Simulation summary

Task: estimate the r2SCAN+U result for MnCr₂SnO₆ (space group #146) (300 K).
Answer: lattice thermal conductivity (κ_l) along [100] 16 W/mK, LTC along the b-axis 16 W/mK and c-axis lattice thermal conductivity 16 W/mK

Task: estimate the r2SCAN+rVV10 result for TlNb2PS10 (space group Pc) (remark: without LO-TO splitting).
Answer: highest phonon wavenumber at q = 0 (without LO–TO splitting) 620 1/cm

Experiment gives RuB2 (Pmmn) an electron–phonon coupling constant of 0.37 (polycrystal, by McMillan's formula, McMillan formula).
Q: What does linear response in r2SCAN give for orthorhombic ruthenium diboride?
A: The electron-phonon coupling constant λ (r2SCAN) is 0.39.

Task: estimate the r2SCAN+U result for BaCaMn₂O₅ (space group #123) (600 K).
Answer: median mean free path of heat-carrying phonons 8.0 nm, median heat-carrier speed 3.3 km s⁻¹ and median τ_ph (heat carriers) 2.9 ps

Experimentally, TaP (I41md) has a highest zone-centre phonon of 410.9 cm⁻¹ (non-centrosymmetric body-centred tetragonal (NbAs type), single crystal, 300 K, polarized micro-Raman).
Task: estimate the DFT (PBEsol) result for tantalum phosphide (space group #109) (remark: without LO-TO splitting).
Answer: highest phonon wavenumber at q = 0 (without LO–TO splitting) 409 1/cm

Task: estimate the DFT (PBEsol) result for CaCu₆Ga₂ (space group #123) (with the lattice vectors of CaCu₆Si₂).
Answer: K_0 131 GPa

Q: What does rSCAN give for C54-titanium disilicide (under uniaxial strain of +1.2% in the [100] direction)?
A: The density of states within about 0.2 eV of the Fermi energy is 0.345 states/eV per atom.

Task: estimate the r2SCAN meta-GGA result for SrPtCuZn (space group R3m) (+1.6% uniaxial strain along [1-100]).
Answer: length of lattice vector a 4.385 Å, lattice parameter c 15.74 Å, density ρ 7.919 g/cm^3, mean nearest-neighbour (NN) spacing 2.635 Å, smallest first-neighbour distance of strontium 2.949 Å and maximum distance from Sr to its first-shell neighbors 3.743 Å

Q: What does HSE06 hybrid DFT give for potassium molybdate (space group #12)?
A: The theoretical minimum direct energy gap is 6.02 eV and the theoretical E_gap with SO coupling is 5.88 eV.

Q: What does r2SCAN+rVV10 give for Cs₃Ce₂PaSe₆ (space group #12)?
A: The d_NN(Pa–Se) is 2.92 Å, the d_NN(Ce–Se) is 3.01 Å and the d_NN(Cs–Se) is 3.57 Å.

Task: estimate the r2SCAN+U+rVV10 result for FeCl3 (space group P312) (at 300 K).
Answer: lattice thermal conductivity along the a axis within a single 100 nm grain 3.5 W/mK, intragrain lattice thermal conductivity along b for a grain size of 100 nm 3.5 W/mK and lattice contribution to the thermal conductivity along c within one grain of size 100 nm 0.65 W/mK

Q: What does r2SCAN meta-GGA give for Y₂ZrRhPt₂Zn₃ (space group #38)?
A: The Im ε_inter at ħω = 3 eV is 14 and the Im ε_inter at ħω = 5 eV is 7.9.

Task: estimate the r2SCAN with HSE06 band edges result for a Cl-on-O substitution in tilasite (CaMg(AsO₄)F) (8f (0.18, 0.44, 0.92)).
Answer: trap level E_t − E_v (+/-) 4.11 eV and trap depth E_c − E_t (+/-) 2.21 eV

Q: What does r2SCAN+rVV10 give for Ag₅AlCl₈ (space group #119)?
A: The principal EFG component V_zz at the Al site is 0.99 ×10²¹ V/m², the EFG asymmetry (Al) is 0.00, the absolute value of the nuclear quadrupole coupling constant of aluminum is 3.50 MHz and the highest pure quadrupole resonance frequency of aluminum is 1.05 MHz.

Task: estimate the r2SCAN+rVV10 shifted to the HSE06 gap result for CsInS₂ (space group #15).
Answer: energy at which direct absorption first reaches 1 per micrometre 3.38 eV, theoretical offset of the absorption onset above the band gap 0.03 eV, energy at which direct absorption first reaches 10 per micrometre 3.99 eV, direct contribution to the absorption coefficient at 589 nm 0.00 per μm and ideal solar cell efficiency for a 0.5 μm thick absorber with direct absorption only 1.7 %

Q: What does r2SCAN meta-GGA give for LaCoIn4 (space group Pmma)?
A: The La 5d partial density of states at the Fermi level per eV per La atom is 0.40, the La 4f partial density of states at the Fermi level per eV per La atom is 0.084, the Co 3d partial density of states at the Fermi level per eV per Co atom is 0.55, the In 5s partial density of states at the Fermi level per eV per In atom is 0.058 and the In 5p partial density of states at the Fermi level per eV per In atom is 0.10.